First-principles data

Within r²SCAN, LiZnNb3O9 [P3c1, No. 158] is found to have a formation energy of -2.66 eV/atom.

Experimentally, RuO2 (P42/mnm) has a formation enthalpy of -72.8 kcal/mol (298 K). RuO2 [P42/mnm] was studied in MACE-MPA-0 (machine-learned potential), where its formation energy equals -1.17 eV/atom.

Cs2CuCoS2Cl [Cccm, No. 66] was studied in r²SCAN, where its formation energy equals -1.19 eV/atom.

Within r²SCAN+rVV10, BaAg2Te2 [P-3m1, No. 164] is found to have a formation energy of -0.88 eV/atom.

Fe2PdSb2Te4 [P21/c] was studied in r²SCAN+rVV10, where its formation energy equals -0.10 eV/atom.

Within r²SCAN+D4, Zn2P2S6 [C2/m, No. 12] is found to have a formation energy of -0.53 eV/atom.

Experimentally, TlF (Pbcm) has a formation enthalpy of -324.7 kJ/mol (298 K). Within r²SCAN+rVV10, TlF [I4/m] is found to have a formation energy of -1.82 eV/atom.

PdTeCl [Pnma, No. 62] was studied in HSEsol, where its formation energy equals -0.57 eV/atom.

TiP2S6 [Fdd2, No. 43] was studied in r²SCAN+rVV10, where its formation energy equals -0.69 eV/atom.

Within r²SCAN, LiThON [Pnma, No. 62] is found to have a formation energy of -2.32 eV/atom.

Within r²SCAN+rVV10, Bi2IBr [C2/m] is found to have a formation energy of -0.42 eV/atom.

Within r²SCAN+rVV10, Cs3RhCl2F4 [I4/m, No. 87] is found to have a formation energy of -2.32 eV/atom.

Measurements on YOF (R-3m) find a formation enthalpy of -1235 kJ/mol, or -4.266 eV/atom (powder, 298 K, oxide melt drop solution calorimetry). Within r²SCAN, rhombohedral YOF [R-3m] is found to have a formation energy of -4.21 eV/atom.

CsBe2(BO3)F2 [R32, No. 155] was studied in HSE, where its formation energy equals -2.95 eV/atom.

GaAlTe5 [I-4, No. 82] was studied in r²SCAN+rVV10, where its formation energy equals -0.34 eV/atom.

Zr3B4S [R-3m, No. 166] was studied in GGA-PBE, where its formation energy equals -1.10 eV/atom.